DFT results

* magnesium cadmium molybdenum oxide MgCd2MoO6 [R3]: r2SCAN computed band gap 2.01 eV
* B2NP [P3m1], at 3 GPa: rSCAN computed band gap 0.65 eV
* Al8C3N4 [R-3m]: HSE06 computed band gap 0.00 eV
* rubidium silver tantalum sulfide Rb2AgTaS4 [I-4]: HSEsol computed band gap 2.45 eV
* europium tantalum oxide EuTa2O6 [P-31m]: r2SCAN computed band gap 0.37 eV
* RhCuAl [F-43m]: r2SCAN computed band gap 0.00 eV
* HeAl2F6 [Fd-3m]: DD-r²SCANH computed band gap 16.20 eV
* tungsten molybdenum carbide WMoC2 [Imm2]: r2SCAN computed band gap 0.00 eV; vs measured: WMoC2 (hexagonal, P-6m2): band gap = 0 eV (a metal, no gap)
* niobium ruthenium silicide NbRuSi [F-43m], constrained to the VRuSi lattice: LDA+SOC computed band gap 0.00 eV; vs measured: unstrained NbRuSi (TiFeSi type, oI36, Ima2): band gap = 0 eV (a metal, no gap)
* CsSnBrCl2 [P21/c]: HSE06 computed band gap 2.89 eV; vs measured: CsSnBrCl2 (alloy, Pm-3m): band gap = 2.42 eV (diffuse reflectance)
* thallium nickel chloride TlNiCl3 [Pm-3m]: HSE06 computed band gap 3.08 eV
* Rb2SBr6 [Fm-3m]: G0W0 with spin-orbit coupling computed band gap 2.61 eV